Computed values

YScAg$_{4}$ (P4/mmm, No. 123); DFT-r2SCAN; interband ε2 (0.5 eV): 15; interband ε2 (0.75 eV): 13; interband ε2 (1 eV): 16; interband ε2 (1.25 eV): 21; interband ε2 (1.5 eV): 17; interband ε2 (2 eV): 18
Ni$_{7}$GeAs$_{2}$ (I4/mmm, No. 139); DFT-r2SCAN; shear modulus: 69.7 GPa; Young's modulus: 186 GPa; Poisson ratio: 0.33; density: 8.54 g/cm³; hydrostatic bulk modulus: 184 GPa; universal anisotropy index: 0.96
InRhTeO$_{6}$ (P$\bar{3}$1c, No. 163); DFT-r2SCAN; volume: 11.7 Å³ per atom
TiGaAl$_{2}$ (I4/mmm, No. 139); DFT-r2SCAN; shear modulus: 93 GPa; Young's modulus: 219 GPa
hcp Ni (P63/mmc); DFT (LDA); density of states within about 0.2 eV of the Fermi level: 2.002 states/eV per atom; mean Fermi velocity: 2.127 10⁵ m/s; spin polarisation near the Fermi level: -82.07 %; largest spin moment on one atom: 0.620 μB [observed: Ni (Fm-3m): ordered moment = 0.62 μB (for Ni, neutron scattering)]
LaBiGeN2O2 (P3m1); DFT-PBEsol (remark: doubtful); energy of formation: -1.00 eV per atom
Au$_{3}$AsS$_{3}$ (R3c, No. 161); DFT-r2SCAN; largest shear thickness coupling k2: 1.5 %; largest clamped film e31f: 0.11 C/m²; largest harvesting figure: 0.14 GPa
BaMg2PtAu (I4mm); optB88-vdW; calculated band gap: 0.00 eV
Co$_{2}$PdPt$_{2}$ (C2/m, No. 12); DFT-r2SCAN (remark: metallic, and in good metals electrons carry most of the heat); bulk over shear modulus: 2.63; longitudinal sound speed: 4.61 km/s; transverse sound speed: 2.32 km/s; mean sound speed: 2.60 km/s; Debye temperature: 322 K; minimum lattice thermal conductivity: 0.89 W/(m K)
perovskite KMgF$_{3}$ (Pm$\bar{3}$m, No. 221), hole carriers; HSE06 + SOC; Seebeck coefficient at 300 K (doping 1e+18 per cm³): 802 μV/K; Seebeck coefficient at 300 K (doping 1e+19 per cm³): 604 μV/K; Seebeck coefficient at 300 K (doping 1e+20 per cm³): 406 μV/K; Seebeck coefficient at 300 K (doping 1e+21 per cm³): 211 μV/K
Sc$_{2}$MgRuC (P4/mmm, No. 123); DFT-r2SCAN; shear modulus: 79.4 GPa; Young's modulus: 197 GPa; Poisson ratio: 0.24; density: 4.52 g/cm³; hydrostatic bulk modulus: 120 GPa; universal anisotropy index: 0.89
Rb3NaSc2Cl9 (P-3m1); r²SCAN+rVV10; net moment: 0.07 μB per atom
Sr$_{4}$ZnGa (P4/mmm, No. 123); r²SCAN+rVV10; unscreened plasma energy of free electrons: 3.04 eV; least unscreened plasma energy over polarisations: 2.07 eV; lowest plasmon: 9.38 eV; plasmonic quality −ε1/ε2 at 633 nm: 1.0; sunlight absorbed by an opaque piece: 36 %; daylight through a 10 nm film: 51 %
La3Pd7Sb4 (C2/m); DFT-r2SCAN; mean Bader basin volume (La): 21.5 Å³; mean Bader basin volume (Pd): 20.0 Å³; mean Bader basin volume (Sb): 24.0 Å³
Ru2ZnSi2 (P4/mbm); DFT-r2SCAN; interband ε2 (0.5 eV): 35; interband ε2 (0.75 eV): 21; interband ε2 (1 eV): 12; interband ε2 (1.25 eV): 19; interband ε2 (1.5 eV): 17; interband ε2 (2 eV): 9.8
La$_{6}$AmO$_{12}$ (R$\bar{3}$, No. 148); DFT-r2SCAN; largest spin moment within a sphere: 3.34 μB
CaAg3Ga3 (P21/m); DFT-PBEsol; lowest optical phonon at the zone centre (negative if imaginary): 37.60 cm⁻¹
MgInAlS4 (I-4); r²SCAN+rVV10; volume: 23.6 Å³ per atom
CoPuF$_{6}$ (R$\bar{3}$, No. 148); r²SCAN+U; electron density of states mass: 24 m_e; effective density of conduction states at 300 K: 2.9e+21 per cm³; distance to the next conduction band of its spin: 0.54 eV; distance to the conduction bottom of the other spin: 0.94 eV; hole mass: 14 m_e; hole density of states mass: 15 m_e
MgCdTeSe (Cc, No. 9); r²SCAN+rVV10; energy above hull: 74 meV/atom; cohesive energy: 3.01 eV/atom; density: 4.69 g/cm³; formation energy with spin-orbit coupling: -0.915 eV/atom
MgTe (P63/m), at 300 K; r²SCAN+rVV10; lattice thermal conductivity: 1.9 W/(m K); isotopically pure lattice thermal conductivity: 2.0 W/(m K); lattice thermal conductivity in 100 nm grains: 1.3 W/(m K); lattice thermal diffusivity: 2.0 mm²/s; isochoric heat capacity: 0.97 MJ/(m³ K); heat capacity weighted anharmonic linewidth percent of frequency: 1.7
Ag$_{4}$AuZn$_{4}$ (I4/mmm, No. 139); DFT-r2SCAN; field gradient Vzz (Ag): 3.37 ×10²¹ V/m²; field gradient's asymmetry (Ag): 0.12; field gradient Vzz (Zn): 0.47 ×10²¹ V/m²; field gradient's asymmetry (Zn): 0.25; quadrupole coupling size (Zn): 1.37 MHz; highest NQR line (Zn): 0.407 MHz
Mn$_{2}$Fe$_{3}$GaS$_{8}$ (R$\bar{3}$m, No. 166); PBEsol+DMFT; calculated band gap: 0.00 eV
C$_{10}$H$_{4}$Cl$_{4}$N$_{2}$O$_{2}$ (C2/c, No. 15); r²SCAN+rVV10; distance to the next valence band: 0.00 eV
Na$_{3}$Sc$_{2}$SbSe$_{6}$ (C2/m, No. 12); r²SCAN shifted to the HSE06 gap; refractive index at 589 nm (perpendicular to the ab plane): 2.70; refractive index at 589 nm (along b): 3.21; refractive index at 589 nm (along a): 3.21
La$_{2}$CoNi$_{3}$P$_{4}$ (P$\bar{4}$m2, No. 115); DFT-r2SCAN; net moment: 0.16 μB per atom
SrMg$_{3}$In$_{4}$ (P4/mmm, No. 123); DFT-r2SCAN; permittivity at 633 nm (ε1): -19; permittivity at 633 nm (ε2): 13
Pt$_{4}$MgGa$_{5}$ (Cm, No. 8); DFT-HSE06; density of states within about 0.4 eV of the Fermi level: 0.217 states/eV per atom; energy of mixing from Pt2Mg3 and Pt2Ga3 in the P-3m1 structure: -37.42 meV/atom
CaHf2Pd9 (P4/mmm); DFT-r2SCAN; states at the Fermi level per eV per atom of its element (Ca 3d): 0.21; states at the Fermi level per eV per atom of its element (Hf 5d): 0.35; states at the Fermi level per eV per atom of its element (Pd 4d): 0.093
AuGa2Te4 (P-42m); r²SCAN+rVV10; bulk modulus: 40 GPa
Cu2Cr2O7 (Fdd2); r²SCAN+U; net moment: 0.00 μB per atom
YRhAu$_{2}$ (I4/mmm, No. 139); DFT-r2SCAN; bulk modulus: 141 GPa